First-principles data

crystal; symmetry; method; result; lab value
Ti3NiC; No. 63; r2SCAN; "shear modulus G 89 GPa; modulus of elasticity 227 GPa"; -
La4Sb2Te; No. 122; r2SCAN+rVV10; "shear modulus G 30.7 GPa; modulus of elasticity 78.7 GPa; Poisson's ratio ν 0.28; theoretical density 6.86 g/cm3; K 60.8 GPa; elastic anisotropy (universal index) 0.39"; -
alpha-MnO(OH); -; r2SCAN+U; "shear modulus G 58.0 GPa; modulus of elasticity 145 GPa; Poisson's ratio ν 0.25; theoretical density 4.12 g/cm3; K 90.2 GPa; elastic anisotropy (universal index) 0.78"; density = 4.2 g/cm³ (groutite, given as specific gravity), bulk modulus = 84 GPa (powder, energy-dispersive XRD in a multi-anvil press)
La2Ni4GaSi; No. 164; r2SCAN; "shear modulus G 33.1 GPa; modulus of elasticity 89.6 GPa; Poisson's ratio ν 0.35; theoretical density 7.09 g/cm3; K 100 GPa; elastic anisotropy (universal index) 1.5"; -
Sc8AsSe3S4; No. 166; r2SCAN; "shear modulus G 55.6 GPa; modulus of elasticity 140 GPa; Poisson's ratio ν 0.26; theoretical density 4.36 g/cm3; K 95.8 GPa; elastic anisotropy (universal index) 1.0"; -
LuNiSi2; Cmcm; r2SCAN; "shear modulus G 68.7 GPa; modulus of elasticity 177 GPa; Poisson's ratio ν 0.29; theoretical density 7.81 g/cm3; K 137 GPa; elastic anisotropy (universal index) 0.36"; -
VO2; No. 15; r2SCAN+U; "shear modulus G 69 GPa; modulus of elasticity 172 GPa"; -
YAlTeO6; No. 149; r2SCAN; "shear modulus G 86 GPa; modulus of elasticity 219 GPa"; -